Computed values

Crystal  Symmetry  System  lab value  Functional  Remark  Atomic volume [A^3/atom]
rhombohedral indium(III) telluride  R-3c, No. 167  -  In2Te3 (F-43m): volume = 35.18 Å³/atom (diffraction)  PET-MAD-S 1.6 (machine-learned potential)  -  32.5
trigonal Nb4Mo3Ni2 intermetallic  P-3m1, No. 164  [1-100] axis strained uniaxially by -1.5%  -  GGA-PBEsol  -  15.3
trigonal Ba2CaScTi2O9  P-3m1, No. 164  -  -  MACE-MPA-0 (machine-learned potential)  -  13.2
orthorhombic VNi5Rh2 intermetallic  Pbam, No. 55  -  -  r²SCAN  -  11.7
monoclinic rhodium germanide (Rh5Ge)  C2/m, No. 12  -  -  MACE-MPA-0 (machine-learned potential)  -  14.1
Cu3C  R-3c  -  -  MS-B86bl  -  11.2
orthorhombic scandium iridium boride (ScIrB4)  Pbam, No. 55  -  -  r²SCAN  -  9.6
rhombohedral silver fluoride (Ag2F3)  R-3c, No. 167  -  -  r²SCAN  -  15.3
triclinic La16Ni7GaO24F16  P-1, No. 2  -  -  r2SCAN+U  -  13.5
trigonal Sc2O2Se  P-3m1, No. 164  [0001] axis strained uniaxially by -2%  -  LC-ωPBE  -  14.1
orthorhombic Rb2ZnGeS4  Fddd, No. 70  -  -  r2SCAN+rVV10  -  27.5
beta-MnO2  P42/mnm  -  volume = 9.25 Å³/atom (diffraction)  r2SCAN+U  -  9.2
tetragonal Sc3Zn2In intermetallic  P4/mmm, No. 123  -  -  GGA-PBEsol  -  19.2
orthorhombic strontium gallium oxide (Sr3GaO2)  Pnma, No. 62  -  -  r²SCAN  -  23.1
orthorhombic thallium acetylacetonate  Iba2, No. 45  -  volume = 10.48 Å³/atom (223 K, diffraction)  r2SCAN+rVV10  -  9.9
monoclinic RbAg(SeO4)2  C2/m, No. 12  -  -  r²SCAN  -  15.7
cubic gold silicide (Au3Si)  Pm-3m, No. 221  -  -  OFR2  -  16.8
trigonal Mg2Zn2S3Te  P3m1, No. 156  at a pressure of 2 GPa  -  GGA-PBEsol  -  22.3
Co  Fm-3m  no spin  Co (Fm-3m): volume = 11.13 Å³/atom (291 K, diffraction)  r²SCAN  -  9.9
monoclinic francium rhenium bromide (FrReBr6)  C2/c, No. 15  -  -  r2SCAN+rVV10  -  31.8
trigonal MgAu3In2 intermetallic  P-3m1, No. 164  -  -  r²SCAN  -  19.8
orthorhombic Cr3Au5 intermetallic  Cmmm, No. 65  (001) biaxial strain, ε = -1.5%  -  PET-OMat-S (machine-learned potential)  not the ground state  17.0
tetragonal barium trisulfide  P-42_1m, No. 113  (001) biaxial strain, ε = +0.5%  unstrained BaS3 (P21212): volume = 24.16 Å³/atom (diffraction)  r²SCAN  -  25.3
monoclinic In6GaAsP2Sb4  Cm, No. 8  -  -  PET-MAD-S 1.6+D3(BJ) (machine-learned potential)  -  29.7